| compound | space group | system | theory | result | observed |
|---|---|---|---|---|---|
| TiPbGeO₅ | #69 | - | r2SCAN meta-GGA | crystallographic density Dx 5.61 g/cc; energy relative to competing phases 71 meV atom⁻¹; atomization energy per atom 5.41 eV atom⁻¹ | - |
| AlLa₃Cl₃ | #221 | - | PBEsol, harmonic | minimum PBEsol ω_opt at Γ (< 0 if imaginary) 72 cm^-1; ω_max(Γ) (PBEsol, no NAC) 274 cm^-1; lowest phonon frequency at cell-doubling q-points (PBEsol, negative if imaginary) 44 cm^-1; most negative phonon frequency (PBEsol, 0 if no imaginary modes) 0 cm^-1; upper edge of the PBEsol phonon spectrum 286 cm^-1; centroid of the PBEsol phonon density of states 145 cm^-1 | - |
| Th₂SrBaN₄ | #194 | - | HSE06 hybrid DFT | calculated band-gap energy 1.6 eV | - |
| trirutile Li₂GeF₆ | - | - | r2SCAN+rVV10 | low-frequency dielectric constant 6 | - |
| HgTe | F-43m | at 4 GPa | optB88-vdW | V/N 33 A^3/atom | HgTe (F-43m) at ambient pressure: volume = 34.01 Å³/atom (diffraction) |
| SrPtIn4 | Cmcm | - | r2SCAN meta-GGA | E_form -0.6 eV atom⁻¹ | - |
| HgH₂PO₄ | #2 | - | HSE06+D3 | calculated band-gap energy 4.6 eV | - |
| Hf₃GeO₈ | #3 | - | r2SCAN meta-GGA | calculated band-gap energy 4.3 eV | - |
| In₂TeSe | #160 | ultrathin sheet, 1 layer | PBE+D3(BJ) | orientationally averaged effective hole mass (harmonic average) 0.221 m_e | - |
| SrBa₂TeO₆ | #87 | - | HSE06 hybrid DFT | calculated minimum direct band gap 5.35 eV | - |
| Al₃PS₆ | #148 | - | r2SCAN meta-GGA | E_form -0.8 eV atom⁻¹ | - |
| dhcp Ag | - | at 2.5 GPa | r2SCAN meta-GGA | ab-plane ρ × λ 8.452 10⁻¹⁶ Ω m²; ρλ along the c-axis 8.682 10⁻¹⁶ Ω m² | - |